DFT results

r2SCAN with HSE06 band edges run on monoclinic HfO2, point defect Ar_i finished: zero phonon line (electron capture at charge +2) = 3.98 eV, relaxation energy (electron capture at charge +2) = 3.38 eV
r2SCAN+rVV10 run on C22H14F2 (space group P-1) finished: mean Bader basin volume (C) = 10.5 Å³, mean Bader basin volume (H) = 6.6 Å³, mean Bader basin volume (F) = 16.1 Å³
HSE06 hybrid DFT run on Ag2 F5 O1 P1 (space group Imm2, no. 44) finished: theoretical smallest direct gap = 3.780 eV
PBE0-1/3 run on La7YO12 (space group Pm), at 6 GPa finished: onset of strong absorption (10 per μm) = 6.556 eV, reflectance at 589 nm = 11.39 %, refractive index at 589 nm = 2.019, extinction coefficient at 589 nm = 0.000, refractive index at 193 nm = 2.494, extinction coefficient at 193 nm = 0.110
r2SCAN+U shifted to the HSE06 gap run on rubidium manganese scandium fluoride RbMnScF6 (space group P312, no. 149) finished: refractive index at long wavelengths = 1.42, electronic permittivity = 2.01, refractive index at 589 nm = 1.43, birefringence at long wavelengths = 0.018, birefringence at 589 nm = 0.019, Abbe number = 75
r2SCAN meta-GGA run on TiTa2Ir9 (space group P4/mmm) finished: absorption of a small sphere in water (400 to 700 nm) = 5.7 μm²/μm³, absorption of a small sphere in water (700 to 1350 nm) = 3.8 μm²/μm³
r2SCAN meta-GGA run on Ag2 Ge1 O3 (space group P212121, no. 19) (remark: signs depend on the cell's orientation) finished: piezoelectric strain coefficient (d14) = 0.6 pC/N, piezoelectric strain coefficient (d25) = -5.0 pC/N, piezoelectric strain coefficient (d36) = 10.1 pC/N
r2SCAN+rVV10 run on Ba-Ni-Ga compound BaNiGa (space group C2/m, no. 12) finished: field gradient Vzz (Ba) = -3.35 ×10²¹ V/m², field gradient's asymmetry (Ba) = 0.39, quadrupole coupling size (Ba) = 19.1 MHz, highest NQR line (Ba) = 9.80 MHz, field gradient Vzz (Ni) = 4.71 ×10²¹ V/m², field gradient's asymmetry (Ni) = 0.79
r2SCAN meta-GGA run on Mo5Cr (space group Cmmm) finished: magnetisation = 0.039 T, spin polarisation at Fermi level = -4 %
r2SCAN with spin–orbit coupling run on gallium selenide Ga2Se5 (space group I4/m, no. 87), valence-band holes finished: Seebeck coefficient at 900 K (doping 1e+18 per cm³) = 770 μV/K, Seebeck coefficient at 900 K (doping 1e+19 per cm³) = 572 μV/K, Seebeck coefficient at 900 K (doping 1e+20 per cm³) = 374 μV/K, Seebeck coefficient at 900 K (doping 1e+21 per cm³) = 176 μV/K
r2SCAN meta-GGA run on lanthanum yttrium ruthenium silicide LaYRu2Si2 (space group P4mm, no. 99) finished: electrons per atom (filled shells, Ru 4d) = 7.5, band centre from the Fermi level (filled shells, Ru 4d) = -2.57 eV, electrons per atom (filled shells, Si 3p) = 2.8, band centre from the Fermi level (filled shells, Si 3p) = -3.18 eV
r2SCAN meta-GGA run on sodium tantalum oxide NaTaO3 (space group R3c, no. 161), (01-12) facet (remark: may be polar) finished: surface energy = 1.2 J/m2
r2SCAN meta-GGA run on B1 Ge3 Tb5 (space group P63/mcm, no. 193) finished: quadrupole coupling size (B) = 0.571 MHz, highest NQR line (B) = 0.285 MHz
r2SCAN meta-GGA run on CuAsO4 (space group C2/c), neutral O vacancy, O-rich finished: formation energy = 1.2 eV
HSE06 hybrid DFT run on cubic diamond (C), S_C–P_C finished: net spin moment (charge +2) = 1 μB, net spin moment (charge +1) = 0 μB, net spin moment (charge -1) = 0 μB, net spin moment (charge -2) = 1 μB
HSE06 hybrid DFT run on stillwellite-type CaBPO5 finished: theoretical least direct gap = 7.38 eV
r2SCAN+rVV10 run on C18H20N4O4 (space group P1, no. 1) finished: elastic constant (C11) = 28.8 GPa, elastic constant (C12) = 12.2 GPa, elastic constant (C13) = 7.1 GPa, elastic constant (C22) = 19.0 GPa, elastic constant (C23) = 10.8 GPa, elastic constant (C33) = 41.8 GPa
r2SCAN meta-GGA run on La-Rh-Ag-Sn compound LaRhAgSn2 (space group P4/nmm, no. 129) finished: resistivity times mean free path along worst axis = 27.5 ×10⁻¹⁶ Ω m²
HISS+SOC run on silver copper aluminum selenide AgCuAl2Se4 (space group I-42m, no. 121), (100) facet, 11.2 Å thick finished: theoretical band gap = 1.7 eV
r2SCAN meta-GGA run on ScNi4Sn (space group F-43m) finished: mean Bader basin volume (Sc) = 10.1 Å³, mean Bader basin volume (Ni) = 12.8 Å³, mean Bader basin volume (Sn) = 18.5 Å³
r2SCAN meta-GGA run on Ba-Ca-Sn compound BaCaSn (space group P-62m, no. 189) finished: volume = 38 Å³/atom
r2SCAN meta-GGA run on nickel iridium silicide NiIrSi (space group Pnma, no. 62), (013) facet, non-spin-polarized finished: work function = 5.0 eV
revTPSS run on Fe-Ir-Be compound Fe2IrBe (space group Imma, no. 74) finished: formation energy = -0.1 eV/atom
G0W0 from r2SCAN, with spin-orbit coupling where it matters, at 300 K run on potassium titanium oxide K2Ti4O9 (space group C2/m, no. 12) finished: density-of-states mass of the electrons by G0W0 = 6.19 mₑ
r2SCAN+U run on SmCrO3 (space group Pnma) finished: rms displacement along one axis at 0 K (Sm) = 0.031 Å, rms displacement along one axis at 0 K (Cr) = 0.034 Å, rms displacement along one axis at 0 K (O) = 0.053 Å
r2SCAN meta-GGA run on indium aluminum arsenide InAl3As4 (space group P-43m, no. 215) finished: energy above hull = 11 meV/atom, cohesive energy = 3.64 eV/atom, density = 4.26 g/cm³
r2SCAN+rVV10 run on Na2Zn3(SeO3)4·2H2O (space group C2/c, no. 15) finished: electrons per atom (filled shells, O 2p) = 5.0, band centre from the valence band top (filled shells, O 2p) = -2.87 eV
r2SCAN meta-GGA run on Zn-Ga-Al compound Zn7GaAl4 (space group P-3m1, no. 164) finished: unscreened plasma energy of free electrons = 9.70 eV, least unscreened plasma energy over polarisations = 9.29 eV, lowest plasmon = 13.93 eV, plasmonic quality −ε1/ε2 at 633 nm = 1.2, sunlight absorbed by an opaque piece = 13 %, daylight through a 10 nm film = 10 %
r2SCAN meta-GGA run on RaNiIO6 (space group P312) finished: volume = 15 Å³/atom
r2SCAN meta-GGA run on Ti-Ru-Rh compound Ti2RuRh9 (space group P4/mmm, no. 123) finished: states at the Fermi level per eV per atom of its element (Ti 3d) = 0.36, states at the Fermi level per eV per atom of its element (Ru 4d) = 1.47, states at the Fermi level per eV per atom of its element (Rh 4d) = 0.64
MACE-MPA-0 (machine-learned potential) run on Hf1 P1 S1 (space group P4/nmm, no. 129) finished: lowest optical phonon at the zone centre (negative if imaginary) = 49.53 cm⁻¹
vdW-DF-cx run on CaMn2O4 (space group Pbcm) finished: lattice constant a = 3.156 Å, lattice constant b = 9.842 Å, lattice constant c = 9.638 Å [measured: a = 3.127, b = 9.899, c = 9.627 Å (2 K, diffraction, on the paper's own axes)]